[hybrid DFT (HSE06)] CuAl0.107B0.893Se2 in I-42d, random alloy: calculated SOC-corrected band gap = 2.43 eV
[DFT (r2SCAN)] UIrGa in P-62m: calculated SOC-corrected band gap = 0.00 eV [experiment: band gap = 0 eV (ZrNiAl type, a metal, no gap)]
[hybrid DFT (HSE06)] HgC12F23 in P-1: calculated SOC-corrected band gap = 5.23 eV
[hybrid DFT (HSE06)] LaPt3As in I4mm: calculated SOC-corrected band gap = 0.00 eV
[DFT (r2SCAN)] HfIrPt in Cmcm: calculated SOC-corrected band gap = 0.00 eV
[DFT (r2SCAN)] Hf4CoCuAs2 in Pm: calculated SOC-corrected band gap = 0.00 eV
[DFT (r2SCAN)] Hf3NbZn12 in P4/mmm: calculated SOC-corrected band gap = 0.00 eV
[r2SCAN+rVV10] RbNa2Te4 in C2/c: calculated SOC-corrected band gap = 0.00 eV
[r2SCAN+rVV10] BaCuCrTe3 in Cmcm: calculated SOC-corrected band gap = 0.00 eV
[DFT (r2SCAN)] ScHfCu2Al4 in Amm2: calculated SOC-corrected band gap = 0.00 eV
[DFT (r2SCAN)] Ca2Sc2Sn2O in I4/mmm: calculated SOC-corrected band gap = 0.00 eV
[DFT (r2SCAN)] Ba2IrO6 in P63mc: calculated SOC-corrected band gap = 0.00 eV
[r2SCAN+rVV10] PtTe2 in P-3m1: calculated SOC-corrected band gap = 0.00 eV [experiment: PtTe2 (1T monolayer, P-3m1): band gap = 0.51 eV (monolayer, film, scanning tunneling spectroscopy)]
[r2SCAN+rVV10] InGeTe2 in R-3m: calculated SOC-corrected band gap = 0.00 eV
[hybrid DFT (HSE06)] GeSeS in Fdd2, configurationally random alloy: calculated SOC-corrected band gap = 2.77 eV
[DFT (r2SCAN)] IrPd8Pt2 in C2/m: calculated SOC-corrected band gap = 0.00 eV
[hybrid DFT (HSE06)] Cs4PbCd3Cl12 in Im-3m: calculated SOC-corrected band gap = 3.42 eV
[r2SCANh] PdCd15Ge8Si8P32 in P-4: calculated SOC-corrected band gap = 0.73 eV, calculated density = 4.32 g/cm3, decomposition energy ΔE_d (compound minus competing phases) = 21 meV per atom
[DFT (r2SCAN)] Sr2Ir4Ga3Ge in P-4m2: calculated SOC-corrected band gap = 0.00 eV
[r2SCAN+rVV10] La4SbPTe2 in P2/m: calculated SOC-corrected band gap = 0.00 eV
[DFT (r2SCAN)] NiRh4Pt5 in Pmmm: calculated SOC-corrected band gap = 0.00 eV
[DFT (r2SCAN)] CoPd12Pt3 in P4/mmm: calculated SOC-corrected band gap = 0.00 eV
[DFT (r2SCAN)] Sc2Te in Immm: calculated SOC-corrected band gap = 0.00 eV
[DFT (r2SCAN)] Sc5Ir6In in Immm: calculated SOC-corrected band gap = 0.00 eV